DFT results

We ran r²SCAN+U on MgMnVF6 (P42nm) and found that its highest phonon frequency is 557 cm-1, its highest longitudinal phonon frequency at gamma is 557 cm-1, its mean phonon frequency is 284 cm-1, its Debye temperature of the mean phonon frequency is 546 K, its widest phonon gap is 0 cm-1 and its zero point energy is 52.9 meV/atom.
We ran r2SCAN on NiNb4B (P4/mcc) (remark: metallic, and in good metals electrons carry most of the heat) and found that its bulk over shear modulus is 1.97, its longitudinal sound speed is 6.54 km/s, its transverse sound speed is 3.60 km/s, its mean sound speed is 4.01 km/s, its Debye temperature is 489 K and its minimum lattice thermal conductivity is 1.3 W/(m K).
We ran revTPSS on α-AlH3 and found that its formation energy is -0.1 eV/atom. Measurements on AlH3 (R-3c) find a formation enthalpy of -2.7 kcal/mol (298 K).
We ran r²SCAN+rVV10 on TcOI2 (Immm) and found that its calculated layer band gap is 0.00 eV.
We ran MACE-MPA-0 (machine-learned potential) on Mo2VNb (Fm-3m) and found that its lowest optical phonon at the zone centre (negative if imaginary) is 195.0 cm⁻¹.
We ran r2SCAN on Fe7Ir (I4/mmm) and found that its formation energy is -0.1 eV/atom.
We ran r2SCAN on InPd8Ba3 (R3m) and found that its permittivity at 633 nm (ε1) is -0.21 and its permittivity at 633 nm (ε2) is 23.
We ran r²SCAN+rVV10 on SnSr2Te4 (Ama2) and found that its distance to the next valence band is 0.00 eV.
When MnPF (P-1) is calculated with r2SCAN, the net magnetic moment is 0.0 μB/atom.
When ZnBaBr4 (Pnna) (temperature: 300) is calculated with HSE06, the lattice thermal conductivity in its best direction at 300 K by the Boltzmann equation in HSE06 is 0.54 W/(m K), the mean lattice thermal conductivity with one isotope of each element at 300 K by the Boltzmann equation in HSE06 is 0.45 W/(m K), the share of the heat-carrying phonons' scattering that is by four-phonon collisions at 300 K by the Boltzmann equation in HSE06 is 17.0 %, the free path beyond which half of the heat is carried at 300 K by the Boltzmann equation in HSE06 is 10.6 nm, the lattice thermal conductivity along a at 300 K by the Boltzmann equation in HSE06 is 0.54 W/(m K) and the lattice thermal conductivity along b at 300 K by the Boltzmann equation in HSE06 is 0.48 W/(m K).
We ran HSE06 on Ir8In7K15O30 (Cm) and found that its calculated least direct gap is 2.78 eV and its calculated band gap with spin-orbit coupling is 2.55 eV.
We ran r2SCAN on Ag2TeO4 (Fddd) and found that its sunlight absorbed by an opaque piece is 82 %, its daylight through a 10 nm film is 72 %, its width of hyperbolic range is 0.00 eV and its mean interband ε2 from 800 to 2500 nm is 1.5.
When Pd6RhMn (C2/m) is calculated with r2SCAN, the elastic constant (C11) is 265 GPa, the elastic constant (C12) is 153 GPa, the elastic constant (C13) is 117 GPa, the elastic constant (C22) is 229 GPa, the elastic constant (C23) is 149 GPa and the elastic constant (C33) is 267 GPa.
When Rb2ReF6 (P-3m1) is calculated with r2SCAN, the energy above hull is 0.0 meV/atom, the cohesive energy is 4.37 eV/atom, the density is 5.27 g/cm³ and the formation energy with spin-orbit coupling is -2.777 eV/atom.
We ran r²SCAN+rVV10 on β-TaON and found that its formation energy is -2.2 eV/atom.
We ran HSE06+D3 on Os4LaSb12 (Im-3) (remark: perhaps far from converged in the k-mesh) and found that its Debye temperature is 306 K. Experiment gives it a Debye temperature of 270 K (single crystal, calorimetric, relaxation calorimetry).
We ran r²SCAN on a learned potential's paths on Au migration by the vacancy mechanism in CaMgAu (Pnma) (path: the easiest) and found that its migration barrier is 1.76 eV.
We ran r²SCAN+U on Rb3Ag2FeF9 (P-3m1) and found that its magnetisation is 0.19 T and its spin polarisation at Fermi level is 100 %.
When Pm-3m ScPt(111) on Pmc21 AlInN2(100) [wurtzite (11-20)], fit 2 is calculated with r²SCAN+rVV10, the shortest distance across is 1.95 Å and the interface dipole is -1.20 eV.
When free carriers (electrons) in ceria (CeO2) is calculated with r²SCAN+SOC (remark: The electrons are so heavy that they may hop rather than move in bands, which the calculation assumes), the Seebeck coefficient at 300 K (doping 1e+18 per cm³) is -896 μV/K, the Seebeck coefficient at 300 K (doping 1e+19 per cm³) is -697 μV/K, the Seebeck coefficient at 300 K (doping 1e+20 per cm³) is -499 μV/K and the Seebeck coefficient at 300 K (doping 1e+21 per cm³) is -303 μV/K.
When ordered Cs0.5K0.5Ca3SiAs (P2/m) is calculated with r2SCAN, the shear modulus is 15 GPa and the Young's modulus is 36 GPa.
We ran PET-MAD-S 1.6 (machine-learned potential) on SnCa2P2 (Cmc2_1) and found that its highest zone-centre vibration of the computed cell is 311.3 cm⁻¹.
We ran r²SCAN+rVV10 on the C2/m MgMoO4(110)/P-4m2 Si3Ge(210) [diamond structure (310)] interface and found that its work of separation is 0.66 J/m², its shortest distance across is 1.74 Å and its interface dipole is -0.92 eV.
We ran HSE06 on a Cl_O center in gamma-TeO2 (site 4a at 0.17 0.25 0.22) and found that its transition level above valence band (+1/0) is 2.98 eV, its transition level below conduction band (+1/0) is 1.27 eV, its transition level above valence band (0/-1) is 3.11 eV and its transition level below conduction band (0/-1) is 1.14 eV.
We ran HSE06 on FeLiNaCl5 (C2/c) and found that its calculated band gap is 2.8 eV.
We ran r²SCAN+rVV10 on CTe2 (Cmce) and found that its calculated smallest direct gap is 1.297 eV.
We ran r2SCAN on Al10Mn (Fd-3m) and found that its net magnetic moment is 0.2 μB/atom.
When Nb5SrSe8 (C2/m) is calculated with r2SCAN, the volume is 21 Å³/atom.
We ran r2SCAN on Ag2BiS3 (P-1) and found that its calculated band gap with spin-orbit coupling is 0.00 eV.
We ran r²SCAN+rVV10 on AlNd3S6 (Cmc2_1) and found that its formation energy is -2.1 eV/atom.
We ran r2SCAN on Zn13K (Fm-3c) and found that its nearest neighbours (Zn–Zn) is 2.56 Å and its nearest neighbours (K–Zn) is 3.53 Å.
When Ca2NiSbO6 (P-1) is calculated with r²SCAN+U, the elastic constant (C11) is 247 GPa, the elastic constant (C12) is 99.8 GPa, the elastic constant (C22) is 244 GPa, the elastic constant (C23) is 95.8 GPa and the elastic constant (C33) is 286 GPa.